We ran HSE06 hybrid DFT on KLi$_2$AgI$_4$ (I-42m) and found that its calculated direct gap E$_g$^dir is 4.30 eV, its calculated band gap with SOC is 3.99 eV and its calculated direct band gap with SOC is 3.99 eV. When Mg$_2$TeO$_5$ (C2/c) is calculated with r2SCAN meta-GGA, the calculated direct gap E$_g$^dir is 3.42 eV and the calculated band gap with SOC is 3.28 eV. When C$_{12}$H$_8$CuI$_2$N$_2$O$_4$ (P2$_1$/c) is calculated with HSE06 hybrid DFT, the calculated direct gap E$_g$^dir is 3.40 eV and the calculated band gap with SOC is 3.35 eV. We ran HSE06 hybrid DFT on Na$_3$Cd$_2$PaS$_6$ (C2/m) and found that its calculated direct gap E$_g$^dir is 3.05 eV, its calculated band gap with SOC is 2.86 eV and its calculated direct band gap with SOC is 2.88 eV. When GaAl$_2$N$_3$ (Cm) is calculated with HSE06 hybrid DFT, the calculated direct gap E$_g$^dir is 4.69 eV and the calculated band gap with SOC is 4.68 eV. Experiment gives GaAl2N3 (alloy, P63mc) a band gap of 4.87 eV (film, optical transmittance and reflectance). When SmBiO2Br2 (P4mm) is calculated with HSE06 hybrid DFT (remark: 4f levels left out), the calculated direct gap E$_g$^dir is 3.61 eV. We ran HSE06 hybrid DFT on BePuF$_5$ (C2/c) and found that its calculated direct gap E$_g$^dir is 3.86 eV. When Sr$_4$As$_2$O (P2$_1$/m) is calculated with HSE06 hybrid DFT, the calculated direct gap E$_g$^dir is 0.85 eV and the calculated band gap with SOC is 0.83 eV. We ran HSE06 with spin-orbit coupling on Na3WO4Cl (P4/nmm) (on the r2SCAN structure) and found that its calculated direct gap E$_g$^dir is 6.30 eV. When C$_{18}$H$_{17}$BrN$_2$O$_2$ (P2$_1$) is calculated with r2SCAN+rVV10, the calculated direct gap E$_g$^dir is 3.48 eV. When InAsO$_3$ (R3m) is calculated with PBE0, the calculated direct gap E$_g$^dir is 5.73 eV, the calculated band gap with SOC is 4.98 eV, the theoretical density is 5.07 g cm⁻³ and the E$_{hull}$ (compound itself excluded from the hull) is 33 meV per atom. When Cd$_3$PCl$_3$ (Pnma) is calculated with HSE06 hybrid DFT, the calculated direct gap E$_g$^dir is 2.87 eV and the calculated band gap with SOC is 2.84 eV. Experimentally, Cd3PCl3 (phase not stated) has an optical gap of 2.7 eV (UV-visible absorption).